At the r2SCAN level, Rb2AgPbF6 [Fm-3m, #225] shows a volume of 18.9 Å³ per atom.
Experimentally, unstrained NiSi (Pnma) has a volume of 12.15 Å³/atom (diffraction). At the PBEsol level, MnP-type NiSi [Pnma] (-1% uniaxial strain along [100]) shows a volume of 11.8 Å³ per atom.